First-principles data

- orthorhombic sodium titanium fluoride NaTiF4 (Pbcn): r²SCAN avg. E_bind of Na in the lattice 2.96 eV/atom, relative volume increase over the lattice with all sodium extracted 26.1 %, mean deinsertion voltage from the starting composition to the Na-free host 2.96 V, E_hull of the fully Na-depleted phase (that phase excluded from the hull) 47 meV per atom, energy above the convex hull with all sodium removed 47 meV per atom
- Ba2Ca2Fe4O9 (I4/mmm), transition: Néel: r2SCAN fit to orders paramagnetic Curie temperature θp by total-energy mapping of magnetic orders -640 K, magnon bandwidth W from a fit to the energies of magnetic configurations 141 meV, magnon velocity vm by energy-mapping analysis 37.0 km/s
- rhombohedral gallium aluminum antimonide GaAlSb2 (R-3m): LAK electronic density of states near the Fermi level (within about 0.2 eV) 0.484 states/eV per atom, Fermi-surface average of vF 9.596 10⁵ m/s
- hexagonal titanium niobium arsenide TiNbAs2 (P63/mmc): the learned potential PET-MAD, at its own relaxed structure and not DFT's mean atomic volume of the MLFF-optimized structure 17.23 Å^3/atom, MLIP formation energy (MLIP-relaxed structures) -0.917 eV/atom, MLIP energy above competing phases (MLIP-relaxed structures) 20 meV per atom
- rhombohedral zinc hafnium tin oxide Zn2HfSnO6 (R3): GGA-PBE me* 0.30 m_e
- NiPd2Be3 (P4/mmm): GGA-PBEsol volume 10.2 Å^3/atom
- cubic cadmium fluoride, +1.6% biaxial strain in the (001) plane: PET-OMat-S (machine-learned potential) volume 14.1 Å^3/atom; vs experiment: unstrained CdF2 (Fm-3m): volume 13.03 Å³/atom (diffraction)
- W4SeTe7 (Pm), +1.5% biaxial strain in the (001) plane: DFT-LDA electronic density of states near the Fermi level (within about 0.4 eV) 0.298 states/eV per atom, strain energy 6.101 meV per atom, mean in-plane stress σ∥ (positive = tensile) 2.704 GPa
- L10 titanium aluminide: GGA-PBE volume 16.2 Å^3/atom
- Na2La2Sb2O (I4/mmm): r2SCAN+rVV10 calculated density 5.40 g/cm3, ΔE vs. competing phases 57 meV per atom, crystal binding energy relative to isolated atoms 4.37 eV/atom
- cubic lutetium dihydride: GGA-PBEsol electron-phonon coupling constant λ 0.271, electronic mean free path at T = 300 K 11.77 nm
- monoclinic potassium indium aluminum telluride K3InAl4Te8 (Cc): HSE calculated Eg^dir 2.58 eV, calculated electronic band gap Eg with SOC included 2.33 eV